Computed values

Formula; Space group; Case; Method; Volume [Å³/atom]; experiment
orthorhombic Y3Au3Ag3Al2Ga; Imm2, #44; ε_[001] = +2.4%, uniaxial; PET-MAD-S 1.6 (machine-learned potential); 19.8; -
Rb2Cu2TiS4; P42/mcm; -; DFT-r2SCAN; 23.1; volume = 22.95 Å³/atom (153 K, diffraction)
rhombohedral Sc3As2; R-3m, #166; -; DFT-HSE06; 22.8; Sc3As2 (Pnma): volume = 20.49 Å³/atom (diffraction)
ZnBeTe2; Cm; -; r2SCAN+rVV10; 25.2; -